r2SCAN with HSE06 band edges predicts that a vacancy on the F sublattice in CaCuSF in P4/nmm has a trap level E_t − E_v (0/+) of 2.10 eV and a trap depth E_c − E_t (0/+) of 0.79 eV. r2SCAN gives Ta6NiGa2 in P-62m an abs(C_Q) for Ga of 22.7 MHz and a maximum gallium nuclear quadrupole resonance (NQR) frequency of 11.4 MHz. r2SCAN gives a neutral vacancy on the Ge sublattice in ScPdGe in P-62m (under Ge-rich growth conditions, 1a site at x = 0, y = 0, z = 0) a defect formation energy without geometry optimisation of 1.99 eV and a total magnetic moment change ΔM of 0.0 μ_B. r2SCAN+U gives Mn3O4 (manganomanganic oxide) in I41/amd (temperature: 600 K) a lattice contribution to the thermal conductivity of 6.4 W m⁻¹ K⁻¹, a k_L (no isotope scattering) of 6.4 W m⁻¹ K⁻¹, a lattice thermal conductivity including grain-boundary scattering (100 nm grains) of 5.0 W m⁻¹ K⁻¹, a lattice thermal diffusivity (D_lat) of 1.9 mm²/s, a constant-volume volumetric heat capacity ρc_v of 3.41 MJ/(m³ K) and a heat-capacity-weighted anharmonic phonon linewidth as a percentage of frequency of 3.4. Stillinger-Weber (force field) predicts that CdHg5S2Se4 in P1 has a S-wave velocity of the polycrystalline material of 1.713 km s⁻¹ and a Debye characteristic temperature from elastic data of 190.4 K. LDA predicts that MgGa5O8 in F-43m has a density of states N(E) averaged over approximately E_F ± 0.4 eV of 0.085 states/eV per atom. r2SCAN+U gives Fe6O7F5 in C2 an E_above_hull of 51 meV atom⁻¹ and a density of 4.58 g/cm^3. r2SCAN+rVV10 predicts that C7H11NO7 in P21 has an E_above_hull of 159 meV atom⁻¹, a cohesive energy E_c of 4.68 eV per atom and a density of 1.69 g/cm^3. SOGGA11-X gives Ca6HfS8 in Fm-3m (uniaxial strain ε = +3% along [111]) a calculated bandgap energy of 5.1 eV. r2SCAN predicts that Mo2N (dimolybdenum nitride) in Pnnm (non-spin-polarized) has a V/N of 12 Å³ per atom. In the lab, Mo2N (I41/amd) shows a volume of 11.76 Å³/atom (diffraction). MACE-MPA-0+D3(BJ) (machine-learned potential) gives BeHgS2 in I-42d an enthalpy of formation of -0.6 eV per atom. r2SCAN predicts that Ca3In in P63/mmc has an In 5s orbital occupancy per atom of 1.6, a band center ε_5s − E_F of occupied In states of -5.49 eV, an In 5p orbital occupancy per atom of 4.0 and a band center ε_5p − E_F of occupied In states of -1.40 eV.